First-principles data

- Rb2TaNF4 [#99]: r2SCAN+rVV10 shear modulus 17 GPa, Young's modulus 42 GPa
- zircon-type hafnium silicate: DFT-PBE shear modulus 103.4 GPa, Young's modulus 267 GPa [lab value: Young's modulus 297 GPa (powder, nanoindentation)]
- Cs2LiAgPo2 [#51]: r2SCAN+rVV10 shear modulus 12 GPa, Young's modulus 31 GPa
- BaHgSi [#194]: r2SCAN+rVV10 shear modulus 32 GPa, Young's modulus 79 GPa
- BaNiC2 [#123]: DFT-r2SCAN shear modulus 24 GPa, Young's modulus 63 GPa
- YNi [#221]: DFT-r2SCAN shear modulus 39 GPa, Young's modulus 101 GPa
- CsNbF3 [Pm-3m]: DFT-r2SCAN shear modulus 25 GPa, Young's modulus 66 GPa
- cryolite-type sodium yttrium chloride: DFT-r2SCAN shear modulus 10.8 GPa, Young's modulus 28 GPa
- Ti3TaNb4 [#229]: DFT-PBE shear modulus 24 GPa, Young's modulus 67 GPa
- HgB2O3 [P-1]: r2SCAN+rVV10 shear modulus 28.1 GPa, Young's modulus 68.6 GPa
- MnCoB [P4/mbm], no spin: DFT-r2SCAN shear modulus 140 GPa, Young's modulus 368 GPa
- FeNiGe [#63]: DFT-r2SCAN shear modulus 65 GPa, Young's modulus 170 GPa
- ScMoB3 [#141]: DFT-r2SCAN shear modulus 224 GPa, Young's modulus 518 GPa
- NiAlCrO4 [P21]: r2SCAN+U shear modulus 75 GPa, Young's modulus 199 GPa
- thallium antimony telluride (TlSbTe2) [#2]: r2SCAN+rVV10 shear modulus 10.5 GPa, Young's modulus 27.3 GPa
- Na2Sc2Sb2O [#139]: r2SCAN+rVV10 shear modulus 42 GPa, Young's modulus 105 GPa
- red lead (Pb3O4) [#55]: r2SCAN+rVV10 shear modulus 28 GPa, Young's modulus 72 GPa
- PtSi2As2 [Cc]: r2SCAN+rVV10 shear modulus 77 GPa, Young's modulus 192 GPa
- potassium metasilicate (K2SiO3) [#63]: r2SCAN+rVV10 shear modulus 24.6 GPa, Young's modulus 64.1 GPa
- YRu2As2 [I4/mmm]: DFT-r2SCAN shear modulus 70 GPa, Young's modulus 181 GPa
- BaCu2Se2 [#139], without spin polarization: DFT-r2SCAN shear modulus 22 GPa, Young's modulus 60 GPa
- LaAu2Sn2 [P4/nmm]: DFT-r2SCAN shear modulus 16.1 GPa, Young's modulus 46 GPa
- GdAl2C [#166]: DFT-r2SCAN shear modulus 49 GPa, Young's modulus 124 GPa
- V2CN [R-3m]: DFT-r2SCAN shear modulus 198.5 GPa, Young's modulus 485 GPa